First-principles data

## tetragonal BaSc4In5 [P4/mmm, No. 123]
r2SCAN meta-GGA results
remark: metallic, and in good metals electrons carry most of the heat
bulk/shear modulus ratio: 2.58
v_l: 3.82 km s⁻¹
speed of sound (transverse waves): 1.93 km s⁻¹
v_m: 2.16 km s⁻¹
T_Debye: 220 K
minimum phonon thermal conductivity: 0.50 W/(m K)

## monoclinic PdSn4P2 [P2/m, No. 10]
r2SCAN+rVV10 results
remark: metallic, and in good metals electrons carry most of the heat
bulk/shear modulus ratio: 2.40
v_l: 4.16 km s⁻¹
speed of sound (transverse waves): 2.15 km s⁻¹
v_m: 2.41 km s⁻¹
T_Debye: 245 K
minimum phonon thermal conductivity: 0.55 W/(m K)

## hexagonal HoTc2 [P6_3/mmc, No. 194]
r2SCAN meta-GGA results
remark: metallic, and in good metals electrons carry most of the heat
bulk/shear modulus ratio: 21.3
v_l: 4.16 km s⁻¹
speed of sound (transverse waves): 0.87 km s⁻¹
v_m: 1.00 km s⁻¹
T_Debye: 113 K
minimum phonon thermal conductivity: 0.48 W/(m K)

## tetragonal Sc2CoZnC [P4/mmm, No. 123]
r2SCAN meta-GGA results
remark: metallic, and in good metals electrons carry most of the heat
bulk/shear modulus ratio: 1.59
v_l: 6.64 km s⁻¹
speed of sound (transverse waves): 3.89 km s⁻¹
v_m: 4.31 km s⁻¹
T_Debye: 520 K
minimum phonon thermal conductivity: 1.3 W/(m K)

## tetragonal MnCuAl2 [P4/mmm, No. 123]
r2SCAN meta-GGA results
remark: metallic, and in good metals electrons carry most of the heat
bulk/shear modulus ratio: 1.76
v_l: 6.19 km s⁻¹
speed of sound (transverse waves): 3.52 km s⁻¹
T_Debye: 492 K
minimum phonon thermal conductivity: 1.3 W/(m K)

## orthorhombic Y12Ni5Sn [Immm, No. 71]
r2SCAN meta-GGA results
remark: metallic, and in good metals electrons carry most of the heat
bulk/shear modulus ratio: 2.23
v_l: 4.16 km s⁻¹
speed of sound (transverse waves): 2.20 km s⁻¹
v_m: 2.46 km s⁻¹
T_Debye: 251 K
minimum phonon thermal conductivity: 0.56 W/(m K)

## cubic PtN2 [Pa-3, No. 205]
r2SCAN meta-GGA results
bulk/shear modulus ratio: 1.57
v_l: 6.70 km s⁻¹
speed of sound (transverse waves): 3.93 km s⁻¹
v_m: 4.36 km s⁻¹
T_Debye: 617 K
minimum phonon thermal conductivity: 1.8 W/(m K)

## Gd2O3 [Ia-3]
r2SCAN meta-GGA results
bulk/shear modulus ratio: 2.41
v_l: 5.36 km s⁻¹
speed of sound (transverse waves): 2.77 km s⁻¹
v_m: 3.10 km s⁻¹
T_Debye: 369 K
minimum phonon thermal conductivity: 0.97 W/(m K)
measured: Gd2O3 (C2/m): Debye temperature = 362 K (polycrystal, from elastic constants, sonic resonance)